Simulation summary

* GdNa2F6 in P321, 155Gd Mössbauer spectrum: DFT-r2SCAN Gd IS (vs. SmPd3 source) 0.56 mm/s, eQV_zz(Gd) -1.05 mm/s, EFG V_zz (Gd) -2.39 ×10²¹ V/m², asymmetry parameter of the electric field gradient at Gd 0.00
* PtZnTeO6 in P-31c, free carriers (electrons): HSE06 + spin-orbit coupling largest ratio of power factor to scattering time at 300 K with a thermopower of at least 100 μV/K in magnitude 2.5 ×10¹⁰ W/(m K² s), largest ratio of power factor to scattering time at 600 K with a thermopower of at least 100 μV/K in magnitude 7.1 ×10¹⁰ W/(m K² s)
* Mg2Ca2GeSi in P4mm, Mg-site Li, at the chemical potential limit most favorable to the defect: r2SCAN with HSE06 band edges energy of formation for net charge 0 with the electron chemical potential at the VBM 0.10 eV, energy of formation for net charge -1 with the electron chemical potential at the VBM 0.11 eV
* AgMg(SO4)2 in P-1: DFT-r2SCAN elastic constant C44 40.4 GPa, elastic constant C55 19.8 GPa, elastic constant C66 27.8 GPa, elastic constant C14 20.4 GPa, elastic constant C15 3.0 GPa, elastic constant C16 -3.7 GPa
* Pt2ZrSe3Te3 in Cm: rVV10 calculated band gap 0.00 eV
* Ag2SrS2 in I41/amd: DFT-r2SCAN E_f -1.06 eV per atom
* FeAg2GeSe4 in Pmn21: r2SCAN shifted to the HSE06 gap calculated E_onset − E_g 0.10 eV, direct optical absorption onset E_onset at 10 μm⁻¹ 1.67 eV, α_dir(589 nm) 14 per μm, photovoltaic efficiency limit of a 0.5 μm film from direct optical transitions 30.5 %
* delafossite CuLaO2 in R-3m: r2SCAN+rVV10 volume per atom 17.9 Å³ per atom; vs expt.: volume = 18.10 Å³/atom (diffraction)
* InSe(0001) (P63/mmc)/MgGeAs2(110): r2SCAN+rVV10 with HSE06 band edges VBO (film relative to the substrate) -0.361 eV, CBO (film relative to the substrate) -0.752 eV
* TaNb3CN3 in P3m1: DFT-PBEsol theoretical density 8.176 g/cc, mean nearest-neighbour distance 1.993 angstrom, unit cell dimension a 3.177 angstrom, lattice parameter c 11.94 angstrom, average nearest-neighbor distance at the 4-coordinate Nb site 2.063 angstrom
* MnSr2TeO6 in I4/m: DFT-HSE06 electronic dielectric constant 3.84, RI 1.96, birefringence 0.035, below-gap reflectance 0.105, electronic part of the polarisability (α_el) 15.1 Å³ per formula unit
* λ-PrBO3, free holes: r2SCAN + spin-orbit coupling (PF/τ)_max (300 K) 15 ×10¹⁰ W/(m K² s), (PF/τ)_max (600 K) 32 ×10¹⁰ W/(m K² s), (PF/τ)_max (900 K) 43 ×10¹⁰ W/(m K² s)
* Rb2Hg2PtBr8 in C2/m: r2SCAN+rVV10 hull distance 17 meV/atom, cohesive energy 2.59 eV per atom, theoretical density 5.76 g/cc, DFT+SOC formation energy -0.954 eV per atom
* Ni3CoSc4 in P4/mmm: DFT-r2SCAN volume per atom 15.6 Å³ per atom
* BaCsCO3F in P-6m2: DFT-PBEsol compression modulus 42 GPa
* Ga2Mn6N in P4/mmm: DFT-r2SCAN interband part of Im ε(ω) at a photon energy of 3 eV 15, interband part of Im ε(ω) at a photon energy of 5 eV 8.4
* TlMgP in R-3m: r2SCAN+rVV10 D(E_F) 0.060 per eV per atom
* Ru2TiY in P4/mmm: DFT-r2SCAN number of 4d electrons per yttrium atom in filled states 2.2, mean energy of the filled yttrium 4d states measured from the Fermi level -2.03 eV, number of 3d electrons per titanium atom in filled states 2.7, mean energy of the filled titanium 3d states measured from the Fermi level -2.15 eV, number of 4d electrons per ruthenium atom in filled states 7.4, mean energy of the filled ruthenium 4d states measured from the Fermi level -2.02 eV
* BaGd2PdO5 in P4/mbm, (001) surface, ending in half a plane of O over BaPd, from the bulk band edges: DFT-HSE06 surface ionization potential (IP) 6.33 eV
* AlMnNd3S7 in P63, (11-20)-oriented surface, top layer Nd, then NdS2, from the bulk band edges: DFT-r2SCAN (remark: 4f levels left out) surface electron affinity χ 2.07 eV
* Zn2SiO4-II, O self-interstitial: DFT-HSE06 (remark: further charges may be stable) (+/0) level relative to the valence band maximum 1.22 eV, (+/0) level's depth below the conduction band minimum 3.52 eV, (0/2-) level relative to the valence band maximum 3.34 eV, (0/2-) level's depth below the conduction band minimum 1.40 eV
* RhRuCaSi2 in I-4m2: DFT-r2SCAN (remark: metallic, and in good metals electrons carry most of the heat) bulk-to-shear modulus ratio 1.65, longitudinal wave velocity 6.25 km s⁻¹, transverse wave speed c_T 3.62 km s⁻¹, v_m 4.02 km s⁻¹, Debye temperature (Θ_D) 468 K, glass limit of κ_lat 1.1 W/m·K
* InNaGe2O6 in C2/c: DFT (LDA) calculated largest spacing between adjacent energy levels near the Fermi level 2.467 eV, calculated energy of the lowest unoccupied state relative to the highest occupied state 2.467 eV
* Nb2Fe2Lu2Sr3As2N6S in I4mm: DFT-r2SCAN magnetic moment 0.00 μB/atom